beta-bismuth tetratitanate, +1% axial strain in the [010] direction; HSE12; calculated direct gap E_g,dir: 4.440 eV
orthorhombic cobalt sulfarsenide (space group Pca2₁); GW (G0W0 from PBE); calculated direct gap E_g,dir: 1.352 eV
tetragonal GeHgRb₂Se₄ (space group I-42m), (100)-plane biaxial strain: -1%; M06-SX; calculated direct gap E_g,dir: 2.971 eV
monoclinic Ag₂HgOSiTe₃ (space group Cm); HSEsol+SOC; calculated direct gap E_g,dir: 1.256 eV; directional harmonic mean hole mass ⟨1/m_h*⟩⁻¹: 0.414 m₀
rhombohedral F₆MgPd (space group R-3); GW (G0W0 from r2SCAN); calculated direct gap E_g,dir: 5.525 eV
monoclinic BrCaO (space group C2/m); HSE06+D3; calculated direct gap E_g,dir: 5.077 eV
tetragonal GeMgNa₂Se₄ (space group I-4), at a pressure of 1 GPa; HSE06; calculated direct gap E_g,dir: 3.021 eV
delafossite copper gallium oxide (space group R-3m), (10-10)-plane biaxial strain: -0.5%; r2SCAN50; calculated direct gap E_g,dir: 7.760 eV; vs measured: unstrained CuGaO2 (Pna21): band gap = 1.47 eV (powder, diffuse reflectance absorption edge)
Cu2ZnGeTe4 (space group I-4), -0.5% biaxial strain in the (110) plane; HSE06; calculated direct gap E_g,dir: 0.851 eV; E(ε) − E(0): 0.444 meV/atom; mean in-plane stress (negative in compression): -0.517 GPa
zircon-type ytterbium arsenate, +1.5% axial strain in the [001] direction; MS2 (remark: 4f levels left out); calculated direct gap E_g,dir: 4.300 eV
monoclinic C₇H₄BrNO (space group P2₁); HSE06+D3; calculated direct gap E_g,dir: 3.647 eV
rhombohedral sodium indate (space group R3m); r2SCAN0; calculated direct gap E_g,dir: 4.541 eV; vs measured: NaInO2 (R-3m): band gap = 3.9 eV (powder)
Cu3VO4 (space group P-3m1); HSE06+D3(BJ); calculated direct gap E_g,dir: 2.245 eV; vs measured: Cu3VO4 (I-42m): optical gap = 1.17 eV (roughly, at an unstated temperature, by diffuse reflectance, on a powder)
triclinic C₆H₉N₅Pd (space group P-1), at a pressure of 2 GPa; optB88-vdW; calculated direct gap E_g,dir: 2.787 eV
rhombohedral lanthanum fluoride selenide (space group R-3m); GW (G0W0 from r2SCAN); calculated direct gap E_g,dir: 3.788 eV; vs measured: LaSeF (P4/nmm): band gap = 2.2 eV
Sb3Cl14Br (space group I4/m); HSE06; calculated direct gap E_g,dir: 1.345 eV